DFT results

Within LDA, zinc-blende LiI (F-43m) is found to have an average electronic part of the relative permittivity of 3.417, a coefficient of linear expansion at 300 K averaged over the three principal axes of 17.29 ×10⁻⁶ K⁻¹, a Grüneisen parameter at 300 K of 0.771, a heat capacity C_p at 300 K of 46.22 J/(mol K), an entropy S at T = 298.15 K of 80.16 J/(mol K) and a long-wavelength index of refraction (isotropic average) of 1.848. Experimentally, LiI (Fm-3m) has a linear thermal expansion coefficient of 59.4 10⁻⁶/K (293 K), a Grüneisen parameter of 2.22 (298.15 K, thermodynamic), a heat capacity of 51 J/(mol K) (298 K) and a refractive index of 1.955 (at 589 nm, 298 K). Experimentally, LiI (cubic, Fm-3m) has a standard entropy of 86.7 J/(mol K) (298 K). Experimentally, LiI (phase not stated) has an electronic permittivity of 3.8 (4 K). Within GGA-PBEsol, rock-salt BaS (Fm-3m) is found to have an average electronic part of the relative permittivity of 4.997, a coefficient of linear expansion at 300 K averaged over the three principal axes of 12.92 ×10⁻⁶ K⁻¹, a Grüneisen parameter at 300 K of 1.439, a heat capacity C_p at 300 K of 48.88 J/(mol K), an entropy S at T = 298.15 K of 79.00 J/(mol K) and a long-wavelength index of refraction (isotropic average) of 2.235. Experimentally, it has an electronic permittivity of 4.5 (rock-salt), a linear thermal expansion coefficient of 12 10⁻⁶/K (cubic, 298 to 1273 K), a heat capacity of 11.8 cal/(mol K) (293 K), a standard entropy of 78.2 J/(mol K) (cubic, 298 K) and a refractive index of 2.155 (at 589 nm, 298 K).